Calculated properties

Task: estimate the LDA result for Co2Pt (space group C2/m) (spins up-up-down-down).
Answer: net magnetic moment μ 0.00 μB per atom

Q: What does r²SCAN give for SrCa2F7 (space group C2/m)?
A: The V/N is 14.7 Å3/atom.

Q: What does r²SCAN give for the Ba-Mg-Zn compound Ba2Mg5Zn4 (space group C2/m)?
A: The colour parameter L* is 85, the color coordinate a* is 0.00, the b* is 3 and the CIELAB chroma is 3.

Task: estimate the r²SCAN result for the Nb-Ru-Pt compound Nb4Ru5Pt (space group C2/m).
Answer: Fermi-level DOS including spin-orbit effects 0.58 per eV per atom and cohesive energy with SOC 6.46 eV/atom

Q: What does r²SCAN give for the (10-11) surface of GdH3 (space group P-3c1) (ending in 2 H over H and Gd)?
A: The specific surface energy is 1.10 J m-2.

Q: What does MS-PBEl give for the Ta-V compound Ta2V (space group I4/mmm)?
A: The V/N is 16.3 Å3/atom.

Q: What does LDA give for the Cu-Zn-Ga compound CuZn3Ga (space group Cmcm) (remark: doubtful: it includes the strain energy of another functional's geometry)?
A: The formation energy is -0.02 eV/atom.

Task: estimate the r²SCAN+rVV10 result for the barium mercury tin sulfide BaHgSnS4 (space group Ama2).
Answer: V/N 27.9 Å3/atom
Measurements on BaHgSnS4 (Pnn2) find a volume of 27.66 Å³/atom (diffraction).